Simulation summary

compound; experimental value; theory; volume [Å³ per atom]
olivine cobalt orthosilicate; volume 10.51 Å³/atom (55 K, diffraction); MS2; 10.5